{"formula": "Sr3P2O8 (R-3m, hexagonal axes, Z = 3, 300 K, diffraction)", "source": "measured", "conventional cell volume [Å³]": 497}
{"formula": "H5NF2 (Pmna, Z = 4, diffraction)", "source": "measured", "conventional cell volume [Å³]": 252}